Q: What does r2SCAN give for trigonal Co3Fe2Ga (No. 164)?
A: The d_NN(Fe–Co) is 2.42 Å and the d_NN(Co–Ga) is 2.46 Å.

Q: What does r2SCAN give for ScMgZrCu (P4mm)?
A: The Re ε_r at 633 nm wavelength is -8.5 and the imaginary part of the dielectric constant at a wavelength of 633 nm is 19.

Q: What does HSE06 give for La2Fe2O3S2 (I4/mmm)?
A: The electronic dielectric constant is 5.56, the optical refractive index is 2.36, the birefringence δ is 0.132, the sub-bandgap reflectance is 0.163 and the high-frequency polarizability α_∞ is 21.0 Å³ per formula unit.

Task: estimate the r2SCAN+rVV10 result for monoclinic AgCsS3Te (No. 14).
Answer: ΔE_hull 0.0 meV per atom, E_coh per atom 3.15 eV/atom, mass density 4.43 g/cm³ and formation energy per atom including spin-orbit coupling -0.527 eV/atom

Q: What does HSE06 give for NiAs-type MgTe?
A: The V/N is 26.1 Å³/atom.
Experimentally, MgTe (P63mc) has a volume of 32.42 Å³/atom (diffraction).

Q: What does r2SCAN give for tetragonal AgGaI4 (No. 82)?
A: The minimum optical phonon frequency ω_min at the Γ point (imaginary modes negative) is 27.16 1/cm, the Tr(κ_L)/3 at 300 K is 0.238 W/(m K), the κ_L perpendicular to c at 300 K is 0.201 W/(m K), the lattice thermal conductivity in the c direction at 300 K is 0.313 W/(m K) and the orientation-averaged phonon thermal conductivity at 300 K for isotopically pure material is 0.238 W/(m K).

Task: estimate the r2SCAN+rVV10 result for Si0.13Se0.87 glass (remark: a learned potential made the glass).
Answer: electronic dielectric constant 6.18 and ε(0) 7.49

Q: What does PET-OMAD-S (machine-learned potential) give for Sc2NiPtSb2 (P-4m2)?
A: The Voigt–Reuss–Hill shear modulus is 59.35 GPa, the Hill-averaged Young's modulus is 151.0 GPa, the ω_max(Γ) of the simulation cell is 268.5 1/cm, the excess enthalpy over a mechanical mixture of F-43m ScPtSb and F-43m ScNiSb is 10.14 meV per atom, the VRH Poisson's ratio is 0.273 and the isotropic aggregate V_P is 4.798 km s⁻¹.